Calculated properties

rhombohedral CdAlSbSe (R3m, no. 160); r2SCAN+rVV10 (remark: without LO-TO splitting); highest optical phonon frequency at Γ: 344 1/cm
rhombohedral MgLu$_{2}$GeO$_{6}$ (R3, no. 146); r²SCAN (remark: without LO-TO splitting); highest optical phonon frequency at Γ: 688 1/cm
rhombohedral SrSnF$_{6}$ (R-3m, no. 166); MACE-MPA-0 (machine-learned potential) (remark: without LO-TO splitting); highest optical phonon frequency at Γ: 569 1/cm
tetragonal Li$_{4}$UO$_{5}$ (I4/m, no. 87), +1.5% biaxial strain in the (001) plane; HSE06 (remark: without LO-TO splitting); highest optical phonon frequency at Γ: 744 1/cm
monoclinic Tl$_{3}$Cu$_{3}$Ta$_{2}$S$_{8}$ (C2, no. 5); r2SCAN+rVV10 (remark: without LO-TO splitting); highest optical phonon frequency at Γ: 438 1/cm
orthorhombic BaVS$_{3}$ (barium vanadium sulfide) (Cmc2$_{1}$, no. 36); r²SCAN (remark: without LO-TO splitting); highest optical phonon frequency at Γ: 471 1/cm [experiment: BaVS3 (P63/mmc): highest zone-centre phonon 366 cm⁻¹ (single crystal, Raman scattering at room temperature)]
trigonal RaMgPH (P3m1, no. 156); rVV10+SOC (remark: without LO-TO splitting); highest optical phonon frequency at Γ: 1010 1/cm
rock-salt tin selenide (Fm-3m, no. 225), -1.2% uniaxial strain along [110]; LDA (remark: doubtful; without LO-TO splitting); highest optical phonon frequency at Γ: 52 1/cm
tetragonal V$_{2}$Pd$_{5}$Pt (I4/mmm, no. 139); GGA-PBEsol (remark: not the ground state; without LO-TO splitting); highest optical phonon frequency at Γ: 252 1/cm
orthorhombic SrScCuTe$_{3}$ (Cmcm, no. 63); PET-OMAD-S (machine-learned potential) (remark: without LO-TO splitting); highest optical phonon frequency at Γ: 221 1/cm
rhombohedral ordered InP$_{0.2}$Sb$_{0.8}$ (R3m, no. 160), +1.5% biaxial strain in the (0001) plane; r²SCAN (remark: without LO-TO splitting); highest optical phonon frequency at Γ: 293 1/cm
hexagonal Hf$_{2}$ZnN (P6$_{3}$/mmc, no. 194), at 6 GPa; HSE06 (remark: without LO-TO splitting); highest optical phonon frequency at Γ: 582 1/cm
tetragonal Pb$_{2}$F$_{2}$ClBr (P4mm, no. 99); r²SCAN (remark: without LO-TO splitting); highest optical phonon frequency at Γ: 284 1/cm
Na3PTe4 (I-43m); GGA-PBEsol (remark: without LO-TO splitting); highest optical phonon frequency at Γ: 326 1/cm
orthorhombic SmCoGe$_{2}$ (Cmcm, no. 63); r²SCAN (remark: without LO-TO splitting); highest optical phonon frequency at Γ: 310 1/cm
Rh2O3(II)-type gallium oxide, +2% uniaxial strain along [001], other dimensions held; HSE06 (remark: without LO-TO splitting); highest optical phonon frequency at Γ: 711 1/cm [experiment: unstrained Ga2O3 (β, C2/m): highest zone-centre phonon 763 cm⁻¹ (298 K, Ag(10), highest Raman-active mode)]
tetragonal CuAgZnGeS$_{4}$ (I-4, no. 82), +2.25% shear strain between [110] and [001]; PET-OMAD-S (machine-learned potential) (remark: without LO-TO splitting); highest optical phonon frequency at Γ: 358 1/cm
triclinic C$_{18}$H$_{10}$Te$_{4}$ (P-1, no. 2); PET-OMat-S+D3(BJ) (machine-learned potential) (remark: without LO-TO splitting); highest optical phonon frequency at Γ: 3156 1/cm
monoclinic LaTaO$_{4}$ (lanthanum tantalate) (C2/c, no. 15); r²SCAN (remark: without LO-TO splitting); highest optical phonon frequency at Γ: 803 1/cm [experiment: LaTaO4 (P21/c): highest zone-centre phonon 832 cm⁻¹ (polycrystal, 97.5% dense, infrared reflectivity fit)]
rock-salt CaTe (Fm-3m); r2SCANh (remark: without LO-TO splitting); highest optical phonon frequency at Γ: 157 1/cm
Li2Lu2STe3 (C2); GGA-PBEsol (remark: without LO-TO splitting); highest optical phonon frequency at Γ: 322 1/cm
V8Pt (I4/mmm); GGA-PBEsol (remark: without LO-TO splitting); highest optical phonon frequency at Γ: 344 1/cm
monoclinic BaLaBS$_{4}$ (P2$_{1}$/m, no. 11); r²SCAN (remark: without LO-TO splitting); highest optical phonon frequency at Γ: 629 1/cm
CoPSe (Pmn21); r²SCAN (remark: without LO-TO splitting); highest optical phonon frequency at Γ: 416 1/cm